{"compound": "Ti3Ni2Pd3", "space_group": "Immm", "method": "r2SCAN", "largest on-site spin moment (sphere-integrated) [Bohr magnetons]": 0.71}
{"compound": "EuFe2As2", "space_group": "I4/mmm, tetragonal", "method": "r2SCAN", "largest on-site spin moment (sphere-integrated) [Bohr magnetons]": 6.83, "experiment": "ordered moment = 6.8 μB (for Eu, in the orthorhombic phase that it takes on cooling)"}
{"compound": "V3NiIr2", "space_group": "Cmmm, orthorhombic", "method": "r2SCAN", "largest on-site spin moment (sphere-integrated) [Bohr magnetons]": 0.61}
{"compound": "BaCoNiGe2", "space_group": "I-4m2, tetragonal", "method": "r2SCAN", "largest on-site spin moment (sphere-integrated) [Bohr magnetons]": 1.42}
{"compound": "YMnSi2", "space_group": "P21/m", "method": "r2SCAN", "largest on-site spin moment (sphere-integrated) [Bohr magnetons]": 2.67}
{"compound": "Sr2NiPoO6", "space_group": "C2/m, monoclinic", "method": "r2SCAN+U", "largest on-site spin moment (sphere-integrated) [Bohr magnetons]": 1.65}
{"compound": "Ti8InBi2", "space_group": "C2/m, monoclinic", "method": "r2SCAN", "largest on-site spin moment (sphere-integrated) [Bohr magnetons]": 1.14}
{"compound": "ScMn3C", "space_group": "Pm-3m, cubic", "method": "r2SCAN", "largest on-site spin moment (sphere-integrated) [Bohr magnetons]": 2.69}
{"compound": "Mg2FeO3", "space_group": "P-1, triclinic", "method": "r2SCAN+U", "largest on-site spin moment (sphere-integrated) [Bohr magnetons]": 3.45}
{"compound": "SrNb(PO4)2", "space_group": "C2/m, monoclinic", "method": "r2SCAN", "largest on-site spin moment (sphere-integrated) [Bohr magnetons]": 0.46}
{"compound": "SrCr2As2", "space_group": "I4/mmm", "method": "r2SCAN", "largest on-site spin moment (sphere-integrated) [Bohr magnetons]": 3.13, "experiment": "ordered moment = 1.9 μB (polycrystal, for Cr, 12 K, neutron powder diffraction)"}
{"compound": "FeNi4Al5", "space_group": "P4/mmm, tetragonal", "method": "r2SCAN", "largest on-site spin moment (sphere-integrated) [Bohr magnetons]": 2.29}
{"compound": "YFeF6", "space_group": "Fm-3m, cubic", "method": "r2SCAN+U", "largest on-site spin moment (sphere-integrated) [Bohr magnetons]": 4.13}
{"compound": "Rb3Cu2Cl7", "space_group": "Ccce, orthorhombic", "method": "r2SCAN+U+rVV10", "largest on-site spin moment (sphere-integrated) [Bohr magnetons]": 0.54, "E(best non-AM order) − E(best AM order) [meV per magnetic atom]": -15}
{"compound": "W2CrMn5B2", "space_group": "P4/mbm, tetragonal", "method": "r2SCAN", "largest on-site spin moment (sphere-integrated) [Bohr magnetons]": 2.41, "average spin splitting within 1 eV below the valence band maximum [eV]": 0.027, "avg. spin splitting (CBM to CBM + 1 eV) [eV]": 0.024}
{"compound": "MnFeB", "space_group": "P-1, triclinic", "method": "r2SCAN", "largest on-site spin moment (sphere-integrated) [Bohr magnetons]": 2.55}
{"compound": "MnPd5Zn2", "space_group": "I4/mmm, tetragonal", "method": "r2SCAN", "largest on-site spin moment (sphere-integrated) [Bohr magnetons]": 4.27}
{"compound": "AgMnS2", "space_group": "Cm, monoclinic", "method": "r2SCAN", "largest on-site spin moment (sphere-integrated) [Bohr magnetons]": 3.68}
{"compound": "Li2VF4", "space_group": "Imma, orthorhombic", "method": "r2SCAN+U", "largest on-site spin moment (sphere-integrated) [Bohr magnetons]": 2.23, "average spin splitting within 1 eV below the valence band maximum [eV]": 0.002, "avg. spin splitting (CBM to CBM + 1 eV) [eV]": 0.014, "E(best non-AM order) − E(best AM order) [meV per magnetic atom]": 0.1}
{"compound": "LaYb3S6", "space_group": "P21/m, monoclinic", "method": "r2SCAN+rVV10", "largest on-site spin moment (sphere-integrated) [Bohr magnetons]": 0.74}
{"compound": "MgMn3CrO8", "space_group": "Cm, monoclinic", "method": "r2SCAN+U", "largest on-site spin moment (sphere-integrated) [Bohr magnetons]": 3.35}
{"compound": "ZrMn6Si6", "space_group": "P6/mmm", "method": "r2SCAN", "largest on-site spin moment (sphere-integrated) [Bohr magnetons]": 2.22}
{"compound": "Sc3MoMn8", "space_group": "P1", "method": "r2SCAN", "largest on-site spin moment (sphere-integrated) [Bohr magnetons]": 3.45}
{"compound": "ScW2Mn9", "space_group": "C2, monoclinic", "method": "r2SCAN", "largest on-site spin moment (sphere-integrated) [Bohr magnetons]": 3.31}
{"compound": "Ti4InBi", "space_group": "Cmmm, orthorhombic", "method": "r2SCAN", "largest on-site spin moment (sphere-integrated) [Bohr magnetons]": 0.67}
{"compound": "TiFeRh6", "space_group": "P4/mmm", "method": "r2SCAN", "largest on-site spin moment (sphere-integrated) [Bohr magnetons]": 3.39}
{"compound": "HfCoNiZn", "space_group": "F-43m", "method": "r2SCAN", "largest on-site spin moment (sphere-integrated) [Bohr magnetons]": 1.39}
{"compound": "BaCrPdAs2", "space_group": "I-4m2, tetragonal", "method": "r2SCAN", "largest on-site spin moment (sphere-integrated) [Bohr magnetons]": 3.02}
{"compound": "Cs3KPu2Br9", "space_group": "P-1, triclinic", "method": "r2SCAN+U", "largest on-site spin moment (sphere-integrated) [Bohr magnetons]": 5.18}
{"compound": "Ac3MnAlS7", "space_group": "P63, hexagonal", "method": "r2SCAN", "largest on-site spin moment (sphere-integrated) [Bohr magnetons]": 4.30, "average spin splitting within 1 eV below the valence band maximum [eV]": 0.014, "avg. spin splitting (CBM to CBM + 1 eV) [eV]": 0.014, "E(best non-AM order) − E(best AM order) [meV per magnetic atom]": 0.1}
{"compound": "Sr2AgFe2N3", "space_group": "C2/c, monoclinic", "method": "r2SCAN", "largest on-site spin moment (sphere-integrated) [Bohr magnetons]": 2.53, "E(best non-AM order) − E(best AM order) [meV per magnetic atom]": -339}
{"compound": "AmP7", "space_group": "P21/c, monoclinic", "method": "r2SCAN", "largest on-site spin moment (sphere-integrated) [Bohr magnetons]": 6.37, "E(best non-AM order) − E(best AM order) [meV per magnetic atom]": -4.6}